{"formula": "TaGe2", "sg": "P6222", "xc": "HSE06", "total magnetic moment per atom [μB per atom]": 0.00}
{"formula": "marcasite-type NiSb2", "xc": "r2SCAN", "average interband dielectric loss factor ε″ over the 800–2500 nm band": 24}
{"formula": "BaAg2TiSe3S", "sg": "P1", "xc": "r2SCAN+SOC", "remark": "The undoped crystal's own electrons and holes change the coefficient by 10 μV/K or more up to 10¹⁸ per cm³ at 900 K, and the second set's often at heavier doping and lower temperature too. Those values hang on the gap, and on giving electrons and holes the same relaxation time. r2SCAN usually makes a gap too narrow. HSE06 gives these bands a gap of 1.33 eV", "thermopower S (undoped, best-conducting direction, 600 K) [uV/K]": 354, "thermopower S (undoped, best-conducting direction, 900 K) [uV/K]": 293, "thermopower S at 600 K (undoped, direction of second-highest electrical conductivity) [uV/K]": 457, "thermopower S at 900 K (undoped, direction of second-highest electrical conductivity) [uV/K]": 333, "intrinsic Seebeck coefficient along the least conductive principal axis at 600 K [uV/K]": 328, "intrinsic Seebeck coefficient along the least conductive principal axis at 900 K [uV/K]": 243}
{"formula": "ScV6Sn6", "sg": "P6/mmm", "xc": "r2SCAN", "ρλ product along the least favorable axis [×10⁻¹⁶ Ω m²]": 45.8}
{"formula": "Y3MnAl3Si2", "sg": "P-62m", "xc": "r2SCAN", "B_0 [GPa]": 90}
{"formula": "zinc-blende CdS", "sg": "F-43m", "xc": "r2SCAN+rVV10", "formation enthalpy [eV per atom]": -0.79, "lab value": "formation enthalpy = -147.6 kJ/mol (powder, 298 K, oxide melt drop solution calorimetry)"}
{"formula": "erbium arsenide contact on AlGaSb2 (001)", "xc": "r2SCAN with HSE06 band edges", "remark": "this method failed a lab check: a barrier's change between two contacts on one III–V crystal; this method failed a lab check: a barrier's change between two nitrides or other such compounds on Si or Ge; 4f levels left out", "n-type barrier height [eV]": 0.24, "p-type barrier height [eV]": 0.60}
{"formula": "Mn2FeHf3Sb6", "sg": "P-31m", "xc": "AM05", "remark": "doubtful: it includes the strain energy of another functional's geometry", "mixing enthalpy with respect to P-3m1 MnHfSb2 and P-3m1 FeHfSb2 [meV/atom]": 34.64}
{"formula": "TlPuS2", "sg": "P63/mmc", "xc": "r2SCAN+rVV10", "formation enthalpy [eV per atom]": -1.51}
{"formula": "LiCu2BiS4", "sg": "I-42m", "case": "+0.75% biaxial strain in the (001) plane", "xc": "r2SCAN", "out-of-plane strain normal to (001) [%]": -0.957}
{"formula": "CaAu4Zn2Sn", "sg": "R-3m", "xc": "r2SCAN", "magnitude of e²qQ/h at the Zn site [MHz]": 21.4, "highest Zn NQR frequency [MHz]": 6.43, "EFG V_zz (Sn) [×10²¹ V/m²]": 2.81, "asymmetry parameter η of the Sn EFG tensor": 0.00}
{"formula": "glassy AlMgO (atomic ratio Al:Mg:O = 28.6:14.3:57.1)", "case": "electrons trapped by the film itself, average over sites", "xc": "r2SCAN", "remark": "the same calculation in HSE06 failed its lab check; a learned potential made the glass", "(0/-) defect level above the top of the valence band [eV]": 4.52, "(-/2-) defect level above the top of the valence band [eV]": 4.28, "(0/2-) defect level above the top of the valence band [eV]": 4.40}
{"formula": "TiSb3S8", "sg": "R-3m", "xc": "r2SCAN+rVV10", "imaginary part of the interband dielectric function at 0.5 eV": 24, "imaginary part of the interband dielectric function at 0.75 eV": 11, "imaginary part of the interband dielectric function at 1 eV": 7.1, "imaginary part of the interband dielectric function at 1.25 eV": 0.86, "imaginary part of the interband dielectric function at 1.5 eV": 2.3, "imaginary part of the interband dielectric function at 2 eV": 3.1}
{"formula": "Sr4ZrN4", "sg": "P-1", "xc": "AMSET without the carriers' screening of phonons (r2SCAN's bands fitted to HSE06's, with spin-orbit coupling)", "μ_h (AMSET, 600 K) [cm²/(V s)]": 1, "maximum p-type power factor at 600 K from AMSET [μW/(cm K²)]": 1.8, "thermoelectric power from AMSET for 10¹⁹ holes/cm³ at 600 K [uV/K]": 471, "peak p-type ZT at 600 K with an assumed lattice thermal conductivity": 0.11, "AMSET-calculated p-type mobility at 600 K along the axis with the second-highest mobility [cm²/(V s)]": 2, "intrinsic hole–polar-phonon scattering rate at 600 K [per ps]": 436.0}
{"formula": "Sc2ZrNiIr2Al3", "sg": "Amm2", "xc": "r2SCAN", "imaginary part of the interband dielectric function at 3 eV": 15, "imaginary part of the interband dielectric function at 5 eV": 8.5}
{"formula": "Cs2CuNbSe4", "sg": "Fddd", "xc": "r2SCAN+rVV10", "EFG V_zz (Se) [×10²¹ V/m²]": 8.25, "asymmetry parameter η of the Se EFG tensor": 0.42}